Simulation summary

At the r²SCAN level, the (11-20) surface of Ni2VGe (P63/mmc) shows a work function of 4.90 eV. According to r²SCAN+rVV10, the (30-1) surface of Ba3Ge2N2 (P21/m) has a work function of 2.59 eV. At the r²SCAN level, the Hf5AgSn3(11-22) surface (P63/mcm, No. 193) shows a work function of 4.07 eV. According to r²SCAN, the TiV2C2(01-15) surface (R-3m, No. 166) has a work function of 4.43 eV. According to r²SCAN, the Ta4WGa3C(10-10) surface (P6322, No. 182) has a work function of 4.77 eV. According to HSE06, a (100) surface slab of Ti5Sn (approximately 8 Å thick, with Hf on the outermost Ti sites) has a work function of 4.18 eV. At the HSE06 level, the Mo2RhNi(110) surface (Pmmm, No. 47) (4.4 Å thick layer) shows a work function of 4.78 eV. According to r²SCAN, the (211) surface of Y12Co6Te (Im-3) has a work function of 3.03 eV. According to r²SCAN, the ScTi9N9(001) surface (P-1, No. 2) (a half layer of N termination above 2 Ti) has a work function of 3.57 eV. According to r²SCAN, the (111) surface of Co2TaGa (Fm-3m) (ending in Ga over Co) has a work function of 4.64 eV. According to r²SCAN, the Ta4Ga2C(041) surface (Pbam, No. 55) has a work function of 4.11 eV. According to r²SCAN, the (001) surface of BaPdIn2Sn (I4mm) (ending in Ba over Sn) has a work function of 2.18 eV. At the r²SCAN level, the Ca4Cu(001) surface (C2/m, No. 12) shows a work function of 2.90 eV. At the r²SCAN level, the (010) surface of LaPt2Cu3 (Cmmm) (ending in LaCu over Cu) shows a work function of 3.26 eV. According to r²SCAN, the Gd2Cu2Cd(110) surface (P4/mbm, No. 127) (a half layer of Cd termination above Gd) has a work function of 3.62 eV. At the r²SCAN level, the NiPd2Zn(101) surface (P4/mmm, No. 123) shows a work function of 4.34 eV. At the r²SCAN level, the mu-W6Fe7(10-11) surface (W termination above 2 Fe) shows a work function of 4.46 eV. At the r²SCAN+SOC level, the Pt8PdAl2(100) surface (C2/m, No. 12) (13.3 Å thick layer) shows a work function of 4.90 eV. According to HISS, the ScCoC2(100) surface (P4/nmm, No. 129) (11.6 Å thick layer) has a work function of 3.62 eV. According to r²SCAN, the (110) surface of VRh (Cmmm) (ending in V over Rh) has a work function of 4.71 eV. As measured, FeSn (hexagonal kagome (alternating Fe3Sn and Sn2 layers), P6/mmm) has a work function of 4.1 eV (film, (0001) face, secondary electron cut-off photoemission). At the r²SCAN level, the CoSn-type FeSn(0001) surface shows a work function of 4.68 eV. According to r²SCAN, the PdVS2(0001) surface (P-6m2, No. 187) (S termination above V) has a work function of 5.89 eV. According to HSE06, the (100) surface of LaIrRhSb2 (P4/nmm) (9.1 Å film) has a work function of 4.08 eV. At the r²SCAN level, the BaAg2In2(113) surface (Pnma, No. 62) shows a work function of 3.37 eV. At the PBEsol level, the (02-21) surface of V6CSb2Te2 (R-3m) shows a work function of 4.01 eV. Experiment gives V (bcc, Im-3m) a work function of 4.11 eV (photoelectric). At the r²SCAN level, the V(211) surface (Im-3m, No. 229) shows a work function of 3.94 eV. At the r²SCAN level, the HfVW(211) surface (Imma, No. 74) shows a work function of 3.90 eV. According to r²SCAN, the (110) surface of W6Fe6C (Fd-3m) (ending in half a plane of Fe over W2Fe3C) has a work function of 4.16 eV. At the r²SCAN level, the MgNiGe(100) surface (Pnma, No. 62) (Ni termination above Ge) shows a work function of 4.94 eV. At the PBEsol level, the ZrAl2Si(100) surface (I4/mmm, No. 139) (9.6 Å thick layer) shows a work function of 4.47 eV. At the r²SCAN level, the (110) surface of Ta4N5 (I4/m) (ending in TaN over TaN) shows a work function of 3.25 eV. When Li (phase not stated) is measured, the work function is 2.9 eV (polycrystal, not well substantiated, field emission). According to r²SCAN+rVV10, the 9R Li(01-18) surface has a work function of 3.08 eV.